DFT results

- magnetite (Fe3O4) (Fd-3m): BLYP effective isotropic shear modulus μ 56.1 GPa, tensile modulus (isotropic) 151 GPa, isotropic Poisson's ratio 0.342, single-crystal elastic constant C11 218 GPa, single-crystal elastic constant C12 129 GPa, single-crystal elastic constant C13 129 GPa [experiment: shear modulus 55.5 GPa (ultrasonic interferometry in a multi-anvil press), Young's modulus 219 GPa (magnetite, mineral average), Poisson's ratio 0.26 (magnetite), C11 272.5 GPa (magnetite, single crystal), C12 106 GPa (magnetite, single crystal, 298 K)]
- Pd5CuIn4 (P4/mmm): hybrid DFT (HSE06) calculated Eg 0.00 eV
- PrCdGa (P-62m): DFT (r2SCAN) per-atom electron population of the occupied Ga(4p) states 2.8, Ga 4p-band center vs. EF (occupied states) -1.87 eV
- YCoZn4 (F-43m): MACE-MPA-0 (machine-learned potential) (remark: without LO-TO splitting) top zone-centre optical mode 287 cm^-1
- CeBr2Cl (P21/m): r2SCAN+U E_hull 0.0 meV/atom, crystal density 4.72 g/cm3
- La2RuPd3As4 (P-4m2): DFT (r2SCAN) average QTAIM charge of La 1.62 e, average QTAIM charge of Ru -0.28 e, average QTAIM charge of Pd -0.47 e, average QTAIM charge of As -0.39 e
- C15H10O6Zn (P2/c): r2SCAN+rVV10 shifted to the HSE06 gap zero-frequency electronic refractive index 1.84, ion-clamped dielectric constant 3.38, refractive index at 589 nm 1.91, optical birefringence (λ → ∞) 0.421, optical anisotropy Δn (589 nm) 0.502, V-number 15
- YAuO2 (R-3m): DFT (PBEsol) mean high-frequency relative permittivity 5.740, long-wavelength index of refraction (isotropic average) 2.396, birefringence Δn (ne − no) -0.145
- MgZnCuInS4 (I-4): DFT (PBEsol) B0 71 GPa
- Ti5WMn4(110) slab (P4/mmm), 6.3 Å thick film: DFT (PBEsol) average DOS within approximately ±0.2 eV of the Fermi level 1.265 states/eV per atom, spin polarisation of the electronic states near the Fermi level -25.31 %, maximum local spin moment 2.043 μB
- gallium monoarsenide (GaAs), substitutional oxygen impurity at the arsenic site complexed with a substitutional selenium impurity at the arsenic site: DFT (r2SCAN) (remark: the host may rearrange around O_As–Se_As(0)) (0/+2) level relative to the valence band maximum 0.23 eV
- Cu2HPSe4 (P1): DFT (PBEsol) crystal density 5.182 g/cm3, mean NN distance 2.091 Å, lattice parameter a 5.240 Å, b lattice parameter 5.357 Å, cell length c 6.564 Å, mean distance between the Se site and its first-shell neighbors 2.253 Å